First-principles data

Compound & Space group & Case & Method & Remark & Result & measured \\
\hline
C$_{4}$Nb$_{2}$TiW & Cm & - & SOGGA11 & - & formation energy per atom -0.38 eV atom⁻¹ & - \\
AlInMgSe$_{4}$ & I$\bar{4}$ & 600 K & r²SCAN+rVV10 & - & phononic part of the thermal conductivity for heat flow along the crystallographic a axis 2.2 W/m-K; κ$_{L}$,b 2.2 W/m-K; lattice thermal conductivity along [001] 3.3 W/m-K & - \\
CuScTe$_{2}$ & P3m1 & - & r²SCAN+rVV10 shifted to the HSE06 gap & - & n(E ⊥ c) at 589 nm 4.26; c-axis refractive index at 589 nm 4.25 & - \\
maslovite (BiPtTe) & - & (2 0 1) face & r²SCAN+rVV10 & - & work function φ 4.68 eV & - \\
Ga2AlBSb4 & R3m & - & GGA-PBEsol & without LO-TO splitting & top zone-centre optical mode 539 cm⁻¹ & - \\
BaGa$_{2}$Mg$_{9}$ & I4$_{1}$/amd & - & r²SCAN & - & absorption cross section per particle volume (C$_{abs}$/V) for a small sphere immersed in water, 400 to 700 nm 10 μm²/μm³; absorption cross section per particle volume (C$_{abs}$/V) for a small sphere immersed in water, 700 to 1350 nm 2.6 μm²/μm³ & - \\
Rb$_2$LiAg$_3$F$_{12}$ & R$\bar{3}$ & - & r²SCAN & - & V$_{zz}$(Rb) 2.51 ×10²¹ V/m²; quadrupole asymmetry parameter for rubidium 0.00; magnitude of C$_{Q}$(Rb) 8.10 MHz; highest nuclear quadrupole resonance frequency of rubidium 4.05 MHz; V$_{zz}$(Li) -0.025 ×10²¹ V/m²; quadrupole asymmetry parameter for lithium 0.00 & - \\
Al$_{5}$Co$_{2}$Sr & Immm & - & r²SCAN & - & Drude plasma energy ħΩ_p 3.51 eV; root mean square (RMS) electron velocity on the Fermi surface 3.73 ×10⁵ m/s; ρλ 16.1 ×10⁻¹⁶ Ω m²; lowest Drude plasma frequency 2.48 eV; maximum plasma frequency 4.62 eV; best-axis ρλ 9.58 ×10⁻¹⁶ Ω m² & - \\
LaZn$_{2}$ & P6/mmm & - & r²SCAN & - & ρλ product along the least favorable axis 14.1 ×10⁻¹⁶ Ω m²; transport spin polarisation 9 % & - \\
Ir$_{2}$MoZn & P4/mmm & - & rMS-RPBEl & - & V/N 14.2 Å^3/atom & - \\
Rb2NaInF6 & I4/m & +2.4% biaxial strain in the (110) plane & BLYP+D3(BJ) & - & calculated smallest valence-to-conduction band gap at the same k-point 4.984 eV & - \\
Y2Mn2FeCoGe4 & C222 & - & HSE & - & calculated electronic band gap 0.00 eV & - \\
Hg2CdTeSe2 & Cmc21 & - & r²SCAN + spin-orbit coupling & The undoped crystal's own electrons and holes change the coefficient by 10 μV/K or more up to 10¹⁹ per cm³ at 300 K, up to 10²⁰ at 600 K and up to 10²⁰ at 900 K, and the second set's often at heavier doping and lower temperature too. Those values, of which some even have their sign reversed, hang on the gap, and on giving electrons and holes the same relaxation time. r2SCAN usually makes a gap too narrow. HSE06 gives these bands a gap of 0.29 eV & intrinsic electrical conductivity in the c direction divided by the relaxation time at room temperature 0.43 ×10¹⁸ per Ω m s; intrinsic electrical conductivity in the c direction divided by the relaxation time at 600 K 1.3 ×10¹⁸ per Ω m s; intrinsic electrical conductivity in the c direction divided by the relaxation time at 900 K 2.5 ×10¹⁸ per Ω m s & - \\
K4TlCl5 & I4/m & - & r²SCAN+rVV10 & - & K/G 2.18; longitudinal acoustic velocity 3.47 km/s; transverse wave speed c$_{T}$ 1.85 km/s; average elastic wave velocity v$_{m}$ 2.07 km/s; θ$_{D}$ 197 K; minimum lattice thermal conductivity κ$_{min}$ 0.41 W/m-K & - \\
La3Al4Ge4 & C2/m & - & r²SCAN & - & absorption cross section per particle volume (C$_{abs}$/V) for a small sphere immersed in water, 400 to 700 nm 14 μm²/μm³; absorption cross section per particle volume (C$_{abs}$/V) for a small sphere immersed in water, 700 to 1350 nm 4.6 μm²/μm³ & - \\
BiOSe & I4/mmm & O–Se antisite pair, charge: 0 & r²SCAN & - & antisite pair formation energy (nearby sites) 2.41 eV & - \\
Cs2NbO4H & Cmc21 & - & r²SCAN & - & m$_{e}$*[010] 0.55 m_0; electron effective mass along the a axis 0.59 m_0; effective electron mass in the c direction 0.59 m_0 & - \\
Li2SnS3 & C2/c & - & HSE & - & calculated electronic band gap 2.32 eV & band gap = 2.38 eV \\
natisite-type Li$_{2}$O$_{5}$SiTi & - & - & r²SCAN & - & magnitude of C$_{Q}$(Ti) 10.4 MHz; highest nuclear quadrupole resonance frequency of titanium 2.23 MHz; V$_{zz}$(Si) 0.28 ×10²¹ V/m²; quadrupole asymmetry parameter for silicon 0.00 & - \\
CaHfV2O8 & I-4m2 & at 600 K & r²SCAN & - & frequency ω at which the normalized cumulative κ$_{L}$ reaches 50% 73 cm⁻¹; frequency ω at which the normalized cumulative κ$_{L}$ reaches 90% 326 cm⁻¹ & - \\
TlCoF6 & R-3 & - & PBEsol+DMFT & - & largest long-lived d-shell local moment in the paramagnetic state 3.807 Bohr magnetons; largest equal-time local magnetic moment of any d shell 3.830 Bohr magnetons & - \\
GaBrF & P-1 & - & HSE & - & calculated electronic band gap 4.37 eV & - \\
AgSeTl & Pnma & - & r²SCAN & - & E above hull 0.0 meV/atom; cohesive energy 2.81 eV atom⁻¹; crystal density 8.74 g/cm³; SOC-corrected formation energy -0.271 eV atom⁻¹ & density = 8.93 g/cm³ (TiNiSi type, X-ray diffraction), formation enthalpy = -74.3 kJ/mol (298 K, EMF) \\
Li$_{2}$O$_{6}$TeW & P2$_{1}$/c & - & r²SCAN & - & O 2p electron count per atom (filled states) 4.9; oxygen 2p band centre (filled states only, valence band top at zero) -2.48 eV & - \\
FeO$_{6}$SbZn$_{2}$ & R3 & 600 K & r²SCAN+U & - & 100 × F$_{cubic}$/F$_{harmonic}$ at classical thermal displacements 21; four-phonon percentage of the total scattering rate of heat-carrying phonons 22; percentage of lattice thermal conductivity from wave-like tunnelling 24 & - \\
Br$_{3}$IPbSn & Cmcm & - & r²SCAN+rVV10 shifted to the HSE06 gap & - & refractive index in the long-wavelength limit 2.29; ε$_{∞}$ 5.26; n at 589 nm 2.46; long-wavelength birefringence 0.069; birefringence at a wavelength of 589 nm 0.085; direct-transition absorption onset at α = 1 × 10⁴ cm⁻¹ 2.68 eV & - \\
CsCl-type IrLu & - & - & r²SCAN & - & net magnetization 0.00 μB/atom & - \\
YScIn2N4 & C2/m & -1.2% biaxial strain in the (001) plane & MACE-MPA-0 (machine-learned potential) & - & V/N 12.9 Å^3/atom & - \\
Ti3AgN & Cmcm & - & r²SCAN & - & Drude plasma energy ħΩ_p 2.89 eV; root mean square (RMS) electron velocity on the Fermi surface 2.42 ×10⁵ m/s; ρλ 15.0 ×10⁻¹⁶ Ω m²; lowest Drude plasma frequency 2.20 eV; maximum plasma frequency 3.28 eV; best-axis ρλ 11.9 ×10⁻¹⁶ Ω m² & - \\
OSb$_{2}$Sr$_{2}$Zn$_{2}$ & P6$_{3}$/mmc & free carriers (electrons) & r²SCAN + spin-orbit coupling & The undoped crystal's own electrons and holes change the coefficient by 10 μV/K or more up to 10¹⁸ per cm³ at 900 K, and the second set's often at heavier doping and lower temperature too. Those values hang on the gap, and on giving electrons and holes the same relaxation time. r2SCAN usually makes a gap too narrow. HSE06 gives these bands a gap of 0.94 eV & 300 K Seebeck coefficient when doped to 1e+18 carriers per cubic centimeter -482 μV K⁻¹; 300 K Seebeck coefficient when doped to 1e+19 carriers per cubic centimeter -287 μV K⁻¹; 300 K Seebeck coefficient when doped to 1e+20 carriers per cubic centimeter -114 μV K⁻¹; 300 K Seebeck coefficient when doped to 1e+21 carriers per cubic centimeter -27 μV K⁻¹ & - \\
Cs$_{2}$H$_{4}$Pt & P4$_{2}$/mnm & free carriers (electrons) & r²SCAN + spin-orbit coupling & - & 900 K Seebeck coefficient when doped to 1e+18 carriers per cubic centimeter -798 μV K⁻¹; 900 K Seebeck coefficient when doped to 1e+19 carriers per cubic centimeter -600 μV K⁻¹; 900 K Seebeck coefficient when doped to 1e+20 carriers per cubic centimeter -402 μV K⁻¹; 900 K Seebeck coefficient when doped to 1e+21 carriers per cubic centimeter -205 μV K⁻¹ & - \\
Al$_{2}$Mg$_{2}$S$_{3}$Te$_{2}$ & P$\bar{3}$m1 & - & r²SCAN & - & formation energy per atom -1.16 eV atom⁻¹ & - \\